DFT (r2SCAN) gives Pr$_{3}$O$_{4}$I (space group Cmcm) a formation energy of -3.35 eV per atom.

DFT (r2SCAN) gives CdZnS2 (space group Pmc21) (at 300 K) a κ$_{L}$ along a in a single 100 nm grain of 6.0 W/(m·K), an intragranular κ$_{lat}$ along the b axis (grain size 100 nm) of 4.2 W/(m·K) and a lattice thermal conductivity along the c axis within a single 100 nm grain of 4.4 W/(m·K).

r²SCAN+rVV10 shifted to the HSE06 gap gives C$_{24}$H$_{16}$N$_{8}$O$_{12}$ (space group P$\bar{1}$) a n$_{∞}$ of 1.82, an electronic contribution to the dielectric constant of 3.33, a real part of the complex refractive index at 589 nm of 1.89, an optical birefringence (λ → ∞) of 0.579, a birefringence (λ = 589 nm) of 0.659 and an Abbe coefficient of 16.

r²SCAN+rVV10 predicts that PtCsO$_{2}$ (space group Cmcm) has a d$_{NN}$(Pt–O) of 1.96 angstrom and a d$_{NN}$(Cs–O) of 2.98 angstrom.

DFT (r2SCAN) predicts that Au$_{2}$Sb (space group Cmcm) has a resistivity–mean free path product along the worst axis of 13.2 ×10⁻¹⁶ Ω m².

r²SCAN+rVV10 gives Cu(CO)(HSO4) (space group P21/c) a V/N of 12.6 Å³ per atom. As measured, it has a volume of 14.00 Å³/atom (diffraction).

r²SCAN+rVV10 shifted to the HSE06 gap predicts that GdOI (space group P4/nmm) has a n$_{∞}$ of 2.11, an electronic contribution to the dielectric constant of 4.45, a real part of the complex refractive index at 589 nm of 2.16, an optical birefringence (λ → ∞) of 0.104, a birefringence (λ = 589 nm) of 0.114 and an Abbe coefficient of 30.

DFT (r2SCAN) predicts that the neutral Pd vacancy (VPd) in PdSrF$_{4}$ (space group I4/mcm) (μ_Pd at the Pd-rich limit) has a formation energy before geometry optimization of 4.63 eV.